## YRhP (P-6m2, hexagonal)
GGA-PBEsol results
density: 6.84 g/cm³
states at Fermi level: 0.58 per eV per atom

## CuAu-ordered InGaP2
GGA-PBE results
mean electron effective mass: 0.06 electron masses
experiment: InGaP2 (alloy, F-43m): electron mass 0.092 m_e (film, optically detected cyclotron resonance)

## SrAs (P63/mmc, hexagonal), gap: own, wavelength: 589, thickness: 500
r2SCAN with independent particles and r2SCAN's gap, at long wavelengths results
long-wave refractive index by independent particles: 3.07
long-wave birefringence by independent particles: 0.604

## ScZrSn4 (I41md, tetragonal)
r²SCAN results
density: 7.24 g/cm³
energy above competing phases: 4 meV/atom
cohesive energy: 4.24 eV/atom
states at Fermi level: 0.34 per eV per atom

## SrFeOTe (Cmcm, orthorhombic)
CHGNet 0.3.0 (machine-learned potential) results
remark: doubtful: it relaxed to a cell whose proportions differ from the given one's by over 8%
lowest optical phonon at the zone centre (negative if imaginary): 23.92 cm⁻¹

## MoTe2 (R-3m, rhombohedral)
r2SCAN+rVV10 results
volume: 26 Å³ per atom
experiment: MoTe2 (P63/mmc): volume 24.96 Å³/atom (diffraction)

## MgZnSe2 (P63mc, hexagonal), antimony-on-magnesium substitution, 25% Sb
GGA-PBEsol results
remark: doubtful
net spin moment of the cell: 0.469 μB
largest spin moment on one atom: 0.088 μB

## CaAcRuIr3 (R3m)
GGA-PBE results
density: 13.50 g/cm³
energy above competing phases: 75 meV/atom
cohesive energy: 6.08 eV/atom
states at Fermi level: 0.99 per eV per atom